Calculated properties

Task: estimate the r2SCAN result for Hf5Te4 [I4/m] (T = 600 K) (remark: metallic, and in good metals electrons carry most of the heat; by PBEsol, their part is 12 W/(m K) at 300 K; the lattice part leaves out scattering by electrons, so may be too high).
Answer: lattice thermal conductivity 1.8 W/(m K), isotope-pure lattice thermal conductivity (LTC) 1.8 W/(m K), lattice contribution to the thermal conductivity with 100 nm grains 1.4 W/(m K), thermal diffusivity due to phonons 1.0 mm²/s, volumetric heat capacity at constant volume 1.70 MJ/(m³ K) and heat-capacity-weighted anharmonic phonon linewidth as a percentage of frequency 1.8

Q: What does r2SCAN give for AgAuGa2O4 [P-6m2] (T = 600 K)?
A: The lattice thermal conductivity κL in the a direction is 8.7 W/(m K), the lattice thermal conductivity along the b axis is 8.7 W/(m K) and the κL along c is 7.8 W/(m K).

Q: What does r2SCAN+rVV10 give for GaTe [R-3m] (T = 600 K)?
A: The lattice thermal conductivity is 4.3 W/(m K), the isotope-pure lattice thermal conductivity (LTC) is 4.4 W/(m K), the lattice contribution to the thermal conductivity with 100 nm grains is 2.8 W/(m K), the thermal diffusivity due to phonons is 3.2 mm²/s, the volumetric heat capacity at constant volume is 1.35 MJ/(m³ K) and the heat-capacity-weighted anharmonic phonon linewidth as a percentage of frequency is 1.8.

Task: estimate the r2SCAN result for LaMg2VN4 [Pmn21] (at 600 K).
Answer: lattice thermal conductivity κL in the a direction 4.8 W/(m K), lattice thermal conductivity along the b axis 2.5 W/(m K) and κL along c 3.6 W/(m K)

Task: estimate the r2SCAN+rVV10 result for BaYCuTe3 [Cmcm] (T = 600 K).
Answer: lattice thermal conductivity κL in the a direction 1.3 W/(m K), lattice thermal conductivity along the b axis 0.56 W/(m K) and κL along c 0.72 W/(m K)

Task: estimate the r2SCAN+rVV10 result for AgS2 [C2/m] (at 300 K).
Answer: lattice thermal conductivity κL in the a direction 1.8 W/(m K), lattice thermal conductivity along the b axis 7.0 W/(m K) and κL along c 1.2 W/(m K)

Q: What does r2SCAN give for Mo5Ge3 [I4/mcm] (T = 300 K) (remark: metallic, and in good metals electrons carry most of the heat; the lattice part leaves out scattering by electrons, so may be too high)?
A: The lattice thermal conductivity κL in the a direction is 7.2 W/(m K), the lattice thermal conductivity along the b axis is 7.2 W/(m K) and the κL along c is 9.6 W/(m K).

Task: estimate the r2SCAN result for CuGaS2 [Pmn21] (T = 300 K).
Answer: lattice thermal conductivity 5.4 W/(m K), isotope-pure lattice thermal conductivity (LTC) 5.5 W/(m K), lattice contribution to the thermal conductivity with 100 nm grains 2.7 W/(m K), thermal diffusivity due to phonons 2.7 mm²/s, volumetric heat capacity at constant volume 1.99 MJ/(m³ K) and heat-capacity-weighted anharmonic phonon linewidth as a percentage of frequency 3.6
Experimentally, CuGaS2 (I-42d) has a thermal conductivity of 9.3 W/(m K) (295 K).

Q: What does r2SCAN+U give for Ba2Zn2Ga2Cr7Sn2O22 [P-3m1] (T = 600 K) (remark: metallic, and in good metals electrons carry most of the heat; the lattice part leaves out scattering by electrons, so may be too high)?
A: The lattice thermal conductivity κL in the a direction is 3.7 W/(m K), the lattice thermal conductivity along the b axis is 3.7 W/(m K) and the κL along c is 1.7 W/(m K).

Task: estimate the r2SCAN result for Sr3FeN3 [Cmcm] (T = 300 K).
Answer: lattice thermal conductivity 4.0 W/(m K), isotope-pure lattice thermal conductivity (LTC) 4.0 W/(m K), lattice contribution to the thermal conductivity with 100 nm grains 2.6 W/(m K), thermal diffusivity due to phonons 2.0 mm²/s, volumetric heat capacity at constant volume 1.97 MJ/(m³ K) and heat-capacity-weighted anharmonic phonon linewidth as a percentage of frequency 2.7

Task: estimate the r2SCAN+U result for SrMnP2O7 [P21/c] (T = 300 K).
Answer: lattice thermal conductivity 2.1 W/(m K), isotope-pure lattice thermal conductivity (LTC) 2.1 W/(m K), lattice contribution to the thermal conductivity with 100 nm grains 1.7 W/(m K), thermal diffusivity due to phonons 1.0 mm²/s, volumetric heat capacity at constant volume 2.11 MJ/(m³ K) and heat-capacity-weighted anharmonic phonon linewidth as a percentage of frequency 2.3

Task: estimate the r2SCAN result for ScTiSbO6 [P-31c] (T = 300 K).
Answer: lattice thermal conductivity 7.3 W/(m K), isotope-pure lattice thermal conductivity (LTC) 7.3 W/(m K), lattice contribution to the thermal conductivity with 100 nm grains 4.8 W/(m K), thermal diffusivity due to phonons 2.7 mm²/s, volumetric heat capacity at constant volume 2.68 MJ/(m³ K) and heat-capacity-weighted anharmonic phonon linewidth as a percentage of frequency 2.0

Task: estimate the r2SCAN result for Ba3YPtRuO9 [C2/m] (T = 300 K).
Answer: lattice thermal conductivity 1.9 W/(m K), isotope-pure lattice thermal conductivity (LTC) 1.9 W/(m K), lattice contribution to the thermal conductivity with 100 nm grains 1.6 W/(m K), thermal diffusivity due to phonons 0.82 mm²/s, volumetric heat capacity at constant volume 2.29 MJ/(m³ K) and heat-capacity-weighted anharmonic phonon linewidth as a percentage of frequency 2.3

Q: What does r2SCAN give for SrAgP [P63/mmc] (T = 300 K)?
A: The lattice thermal conductivity is 3.8 W/(m K), the isotope-pure lattice thermal conductivity (LTC) is 3.8 W/(m K), the lattice contribution to the thermal conductivity with 100 nm grains is 3.0 W/(m K), the thermal diffusivity due to phonons is 2.2 mm²/s, the volumetric heat capacity at constant volume is 1.69 MJ/(m³ K) and the heat-capacity-weighted anharmonic phonon linewidth as a percentage of frequency is 1.3.

Task: estimate the r2SCAN result for defect chalcopyrite CoGa2S4 (T = 600 K).
Answer: lattice thermal conductivity κL in the a direction 6.9 W/(m K), lattice thermal conductivity along the b axis 6.9 W/(m K) and κL along c 9.0 W/(m K)

Task: estimate the r2SCAN result for double perovskite Ca2MgWO6 (T = 300 K).
Answer: lattice thermal conductivity κL in the a direction 5.1 W/(m K), lattice thermal conductivity along the b axis 4.7 W/(m K) and κL along c 5.3 W/(m K)